Simulation summary

Task: estimate the r2SCAN with spin–orbit coupling result for valence-band holes in CdAlSbSe in R3m, no. 160 (remark: The undoped crystal's own electrons and holes change the coefficient by 10 μV/K or more up to 10¹⁸ per cm³ at 900 K, and the second set's often at heavier doping and lower temperature too. Those values hang on the gap, and on giving electrons and holes the same relaxation time. r2SCAN usually makes a gap too narrow. HSE06 gives these bands a gap of 1.06 eV).
Answer: S at carrier concentration 1e+18 cm⁻³ and T = 300 K 363 μV/K, S at carrier concentration 1e+19 cm⁻³ and T = 300 K 181 μV/K, S at carrier concentration 1e+20 cm⁻³ and T = 300 K 71 μV/K and S at carrier concentration 1e+21 cm⁻³ and T = 300 K 28 μV/K

Q: What does HSE give for anosovite-type Ta3N5?
A: The enthalpy of formation is -1.15 eV atom⁻¹.
Experiment gives it a formation enthalpy of -1.101 eV/atom (powder, high-temperature oxide melt drop solution calorimetry).

Task: estimate the r2SCAN+rVV10 with HSE06 band edges result for Ca-terminated CaZrO3(010) with a Pd(111) overlayer.
Answer: φ_Bn 2.68 eV

Q: What does r²SCAN give for Li2CuO2 in C2/m, no. 12?
A: The energy above the hull (EAH) is 31 meV per atom, the atomization energy per atom is 4.07 eV atom⁻¹ and the density ρ is 3.98 g/cm³.
When Li2CuO2 (Immm) is measured, the density is 3.68 g/cm³ (single crystal, X-ray diffraction).

Q: What does r2SCAN with spin–orbit coupling give for K2P3 in Fmmm, no. 69 (remark: The undoped crystal's own electrons and holes change the coefficient by 10 μV/K or more up to 10¹⁸ per cm³ at 900 K, and the second set's often at heavier doping and lower temperature too. Those values hang on the gap, and on giving electrons and holes the same relaxation time. r2SCAN usually makes a gap too narrow. HSE06 gives these bands a gap of 1.28 eV)?
A: The σ_a/τ (undoped, 600 K) is 0.00059 ×10¹⁸ per Ω m s, the σ_a/τ (undoped, 900 K) is 0.023 ×10¹⁸ per Ω m s, the b-axis electrical conductivity per relaxation time σ/τ of the undoped material at 600 K is 0.00065 ×10¹⁸ per Ω m s, the b-axis electrical conductivity per relaxation time σ/τ of the undoped material at 900 K is 0.023 ×10¹⁸ per Ω m s, the intrinsic c-axis conductivity per unit relaxation time (σ_c/τ) at T = 600 K is 0.00081 ×10¹⁸ per Ω m s and the intrinsic c-axis conductivity per unit relaxation time (σ_c/τ) at T = 900 K is 0.023 ×10¹⁸ per Ω m s.

Task: estimate the r²SCAN result for La4Ni2Rh in Fdd2, no. 43.
Answer: electron–phonon coupling constant λ 1.39, Σλ_ν/λ for the three lowest phonon branches (ν = 1–3) 16 %, T_c 8.0 K, anisotropic T_c 8.2 K, McMillan T_c 7.6 K and superconducting transition temperature from the Allen–Dynes formula 8.3 K

Q: What does r²SCAN give for Mn4NiGa5 in P4/mmm, no. 123?
A: The 589 nm reflectivity is 49.66 %, the index of refraction at 589 nm is 3.062, the imaginary refractive index (589 nm) is 2.798, the index of refraction at 193 nm is 1.763 and the imaginary refractive index (193 nm) is 2.757.

Q: What does r2SCAN+rVV10 give for non-crystalline In14Ge11Te75 (remark: a learned potential made the glass; this method failed its lab check; its conductivities tend to be low)?
A: The thermal conductivity (Allen-Feldman, 100 K) is 0.122 W/m-K, the thermal conductivity (Allen-Feldman, 150 K) is 0.126 W/m-K, the thermal conductivity (Allen-Feldman, 200 K) is 0.128 W/m-K, the thermal conductivity (Allen-Feldman, 250 K) is 0.128 W/m-K, the thermal conductivity (Allen-Feldman, 400 K) is 0.129 W/m-K and the thermal conductivity (Allen-Feldman, 500 K) is 0.129 W/m-K.

Q: What does HSE give for Cd8Te7S in P-42m?
A: The calculated band gap with SOC is 1.25 eV.

Q: What does r2SCAN+U give for Sr6PuO8 in Fm-3m, no. 225?
A: The onset of opposite-spin states below the top of the valence band is 1.47 eV and the conduction band edge splitting ΔE_c between spin channels is 1.07 eV.

Q: What does r²SCAN give for Ti2ZnN MAX phase (-2.4% uniaxial strain along [1-100])?
A: The c lattice constant is 13.41 Å, the density ρ is 5.667 g/cm³, the avg. NN distance r_NN is 2.232 Å, the shortest center-to-vertex distance in the N coordination polyhedron is 2.043 Å, the longest N–X distance (X = first-shell neighbor) is 2.068 Å and the average strain perpendicular to the loading direction is 0.521 %.

Task: estimate the r²SCAN result for YRh2PdB in P4/mmm, no. 123.
Answer: Re(ε) at 633 nm 12 and Im(ε) at 633 nm 33

Q: What does r²SCAN give for ErWO4Br in P-1 (remark: 4f levels left out)?
A: The bandgap pressure coefficient α_P is -17.0 meV/GPa, the calculated band gap volume deformation potential is 1.02 eV, the calculated logarithmic volume derivative of the minimum direct bandgap is 1.49 eV and the bulk modulus under hydrostatic loading is 60.3 GPa.

Q: What does r2SCAN+rVV10 give for C6H12BNO6 in C2221, no. 20?
A: The calculated minimum vertical gap between the valence and conduction bands is 5.30 eV.

Task: estimate the r²SCAN result for Cu3Sn(PO4)4 in Pm, no. 6.
Answer: bandgap pressure coefficient α_P 20.3 meV/GPa, calculated band gap volume deformation potential -0.78 eV and bulk modulus under hydrostatic loading 38.3 GPa

Q: What does r²SCAN give for CaLa4Pt4 in I4/m?
A: The elastic stiffness constant C16 is 6.9 GPa.